Computed values

Q: What does r2SCAN+rVV10 give for C₅H₃CuIN₃S (space group P2₁/c)?
A: The calculated minimum vertical gap between the valence and conduction bands is 1.37 eV and the calculated band gap with SOC is 1.33 eV.

Task: estimate the PBEsol result for Mg₄SiGeO₈ (space group F4̄3m) ((001) biaxial strain, ε = -0.75%).
Answer: calculated band gap E_g 3.95 eV

Q: What does r2SCAN give for Y4PtSe2S (space group P2/m)?
A: The second-order elastic constant C46 is 16.0 GPa.

Q: What does HSE06 give for a Brᵢ center in amorphous tantalum-oxygen (28.6 at.% Ta and 71.4 at.% O) (site-averaged) (remark: this method failed its lab check; a learned potential made the glass)?
A: The defect U_eff, charge state 0 is -0.82 eV.

Q: What does r2SCAN give for monoclinic erbium oxide hydroxide?
A: The bulk modulus K is 126 GPa.

Task: estimate the PBEsol result for In₇P₆Sb (space group R3m) (+4.5% shear deformation between [11̄00] and [112̄0]).
Answer: wavenumber of the lowest-lying optical phonon at the Brillouin zone centre (negative if imaginary) 23.84 cm-1

Q: What does r2SCAN+rVV10 give for CuAu₂InTe₄ (space group I4̄2m) (remark: metallic, and in good metals electrons carry most of the heat)?
A: The bulk-to-shear modulus ratio is 5.33, the longitudinal wave velocity is 3.12 km s⁻¹, the shear wave velocity is 1.21 km s⁻¹, the Debye velocity is 1.37 km s⁻¹, the characteristic Debye temperature Θ is 132 K and the minimum phonon thermal conductivity is 0.32 W/(m K).

Task: estimate the r2SCAN result for CaWON₂ (space group P1).
Answer: longitudinal e_max 5.60 C/m², largest longitudinal piezoelectric charge coefficient 35.0 pC/N, maximum shear piezoelectric response d_shear 52.4 pC/N, abs(d_h) 26.1 pC/N, highest longitudinal piezoelectric coefficient g 70.3 mV m/N and largest squared thickness coupling factor 27.0 %

Q: What does r2SCAN give for SrIrZn₃ (space group P4/nmm)?
A: The spectral reflectance R(λ) at 450 nm is 48 %, the spectral reflectance R(λ) at 550 nm is 56 %, the spectral reflectance R(λ) at 633 nm is 54 % and the spectral reflectance R(λ) at 650 nm is 54 %.

Experiment gives Cs2TeBr6 (Fm-3m) a volume of 35.71 Å³/atom (diffraction).
Q: What does HSE06 give for vacancy-ordered double perovskite cesium hexabromotellurate(IV)?
A: The cell volume per atom is 40.1 Å3/atom.

Task: estimate the r2SCAN+rVV10 result for C₁₈H₂₄CuN₂O₁₂ (space group P1̄).
Answer: second-order elastic constant C45 7.1 GPa, second-order elastic constant C46 -1.7 GPa and second-order elastic constant C56 -3.0 GPa

Q: What does PBEsol give for BaPt2Ni (space group R-3m)?
A: The bulk modulus K is 77 GPa.

Task: estimate the r2SCAN result for Zr₂FeRu (space group P4/mmm).
Answer: largest spin magnetic moment in an atom-centered sphere 1.43 μ_B

Task: estimate the r2SCAN result for Rh₂Ir₃ (space group I4/mmm).
Answer: real dielectric function ε_1(633 nm) -29 and imaginary relative permittivity (2nk) at 633 nm 40

Task: estimate the r2SCAN result for GdGa₁₈B₅N₂₄(11̄3) surface (space group P1).
Answer: surface energy γ 1.53 J/m^2

Q: What does r2SCAN give for Sc₂Br₃ (space group C2/m)?
A: The band gap E_g neglecting spin-orbit coupling (r2SCAN) is 0.67 eV.

Task: estimate the r2SCAN result for Ca2Ce3PuN6 (space group C2/m).
Answer: Ca 3d projected DOS at the Fermi level (states/eV per Ca atom) 0.13, Ce 5d projected DOS at the Fermi level (states/eV per Ce atom) 0.16, Ce 4f projected DOS at the Fermi level (states/eV per Ce atom) 1.86, Pu 6d projected DOS at the Fermi level (states/eV per Pu atom) 0.15, Pu 5f projected DOS at the Fermi level (states/eV per Pu atom) 2.85 and N 2p projected DOS at the Fermi level (states/eV per N atom) 0.030

Task: estimate the LDA result for GeGaAsTe (space group P3m1) (remark: doubtful: it relaxed to a cell whose proportions differ from the given one's by over 8%).
Answer: formation energy from the elements -0.12 eV/atom

Q: What does r2SCAN give for Cd₄HgS₂Se₃(112̄0) surface (space group R3m) (film 6.4 angstroms in thickness)?
A: The conduction band minimum below the vacuum level is 4.14 eV.

Q: What does r2SCAN give for the (010) surface of PbTi2O6 (space group C2/m) (ending in PbTi2O6 over PbTi2O6, from the bulk band edges)?
A: The conduction band minimum below the vacuum level is 5.88 eV.

Q: What does PBEsol give for KRb3H4Po4 (space group Imm2)?
A: The formation energy from the elements is -0.47 eV/atom.

Q: What does r2SCAN give for In2S3 (space group R-3)?
A: The bulk-to-shear modulus ratio is 2.31, the longitudinal wave velocity is 4.53 km s⁻¹, the shear wave velocity is 2.37 km s⁻¹, the Debye velocity is 2.65 km s⁻¹, the characteristic Debye temperature Θ is 277 K and the minimum phonon thermal conductivity is 0.64 W/(m K).

Task: estimate the r2SCAN result for ScHf2Zr (space group Imm2).
Answer: G 57.0 GPa, Young's modulus (Y) 142 GPa, Poisson's ratio ν 0.24, ρ_calc 8.92 g cm⁻³, incompressibility K 92.6 GPa and universal anisotropy factor A_U 0.01

Task: estimate the r2SCAN+rVV10 result for F-43m InP(100) on Fd-3m Si(100).
Answer: shortest nearest-neighbor distance across the interface 2.24 Å

Task: estimate the r2SCAN result for Cd₂Zn₂SeTe₃ (space group R3m).
Answer: formation energy from the elements -0.60 eV/atom

Q: What does r2SCAN+rVV10 give for La₄YSe₇ (space group Cm)?
A: The ⟨q_Bader⟩(La) is 1.80 e, the ⟨q_Bader⟩(Y) is 1.91 e and the ⟨q_Bader⟩(Se) is -1.30 e.

Task: estimate the r2SCAN+rVV10 result for amorphous La82Zr18 oxide (remark: a learned potential made the glass; this method failed its lab check; its conductivities tend to be low).
Answer: thermal conductivity at 300 K from Allen-Feldman theory 0.756 W/(m K) and thermal diffusivity α at 300 K 0.351 mm²/s

Task: estimate the r2SCAN+U result for dysprosium chromate(V) (space group I4₁22).
Answer: effective mass of conduction electrons within the a–b plane 7.0 m₀ and effective mass of electrons along the crystallographic c axis 2.2 m₀

Task: estimate the HSE06 result for a substitutional vanadium impurity at the Zr site in NaRhZrO₄ (space group Imma).
Answer: ε(+1/0) − E_v 0.23 eV, E_c − ε(+1/0) 2.85 eV, ε(0/−1) − E_v 1.53 eV, E_c − ε(0/−1) 1.55 eV, ε(−1/−2) − E_v 2.29 eV and E_c − ε(−1/−2) 0.79 eV

Q: What does r2SCAN give for BaH2SiP4O14 (space group P-1) (at 300 K)?
A: The cubic-to-harmonic force ratio in percent at classical thermal displacements is 13, the 4ph percentage of the scattering rate of heat-carrying modes is 20 and the percentage of κ_lat carried by phonon coherences is 14.

Q: What does HSE06 give for CsMgInF₆ (space group Imma)?
A: The calculated minimum vertical gap between the valence and conduction bands is 7.03 eV and the calculated band gap with SOC is 6.94 eV.

Task: estimate the r2SCAN result for K₃TaNb₂O₆(BO₃)₂(111) surface (space group Cm) (remark: may be polar).
Answer: surface energy γ 1.15 J/m^2